Crystal & Symmetry & Case & Method & Remark & Result & expt. \\
\hline
cubic Na$_{3}$SbSe$_{4}$ & - & +1.5% (001) biaxial strain, out-of-plane dimension fixed & HSE06@PBE & - & computed lowest direct bandgap 2.031 eV & - \\
cubic YOs$_{2}$ intermetallic & Fd$\bar{3}$m, No. 227 & - & r2SCAN & - & total magnetic moment per atom 0.00 μB per atom & - \\
orthorhombic CsAuSe (cesium gold selenide) & Cmcm, No. 63 & - & r2SCAN+rVV10 & - & cell volume per atom 34.8 Å^3/atom & volume 35.34 Å³/atom (diffraction) \\
tetragonal GeP & I4mm, No. 107 & - & r2SCAN+D4 & - & heat of formation 0.10 eV/atom & GeP (C2/m): formation enthalpy -21 kJ/mol (298.15 K) \\
monoclinic NbO$_{2}$(ClO$_{2}$) & Pc, No. 7 & - & r2SCAN+rVV10 & without LO-TO splitting & highest phonon wavenumber at q = 0 (without LO–TO splitting) 961 cm^-1 & - \\
cubic LaAlO$_{3}$ & - & (001)-plane biaxial strain: -0.75% & HSE06@PBE & - & computed E$_{g}$ 5.02 eV & unstrained LaAlO3 (R-3c): band gap 5.6 eV (single crystal, optical measurement) \\
tetragonal CdZnSe$_{2}$ (cadmium zinc selenide) & P$\bar{4}$m2, No. 115 & at p = 4 GPa & PBEsol+D3 & - & computed lowest direct bandgap 0.970 eV & CdZnSe2 (alloy, F-43m) at ambient pressure: band gap 2.1 eV (experimental value quoted from Adachi's 2009 compilation) \\
MgIn2Se4 & P-1 & - & HSE06 & - & computed E$_{g}$ 1.88 eV & - \\
MgCdZnO3 & P3m1 & +0.5% biaxial strain in the (0001) plane & r2SCAN & - & energy difference ΔE with respect to the unstrained lattice 0.311 meV atom⁻¹; average in-plane stress (tensile positive) 0.747 GPa & - \\
orthorhombic Ge$_{2}$SbP$_{3}$ & Pnma, No. 62 & temperature: 300, bands: hse06, carriers: holes, doping: 19 & strained cells' levels (r2SCAN, without spin-orbit coupling) & - & deformation potential E$_{def}$ of the valence band 2.5 eV & - \\
orthorhombic CaCu$_{3}$Zn$_{2}$ intermetallic & Cmmm, No. 65 & - & r2SCAN & - & total magnetic moment per atom 0.00 μB per atom & - \\
monoclinic CsK$_{3}$Se$_{2}$S$_{4}$ & Cm, No. 8 & - & PET-OMAD-S+D3(BJ) (machine-learned potential) & - & G$_{H}$ 13.50 GPa; Hill-averaged Young's modulus 34.03 GPa; highest Gamma-point phonon wavenumber of the calculated cell 370.0 cm^-1; alloy formation enthalpy from the Cm parent compounds CsK$_{3}$Se$_{6}$ and CsK$_{3}$S$_{6}$ -7.465 meV atom⁻¹; ν$_{VRH}$ 0.261; polycrystalline longitudinal elastic wave velocity v$_{l}$ 3.506 km s⁻¹ & - \\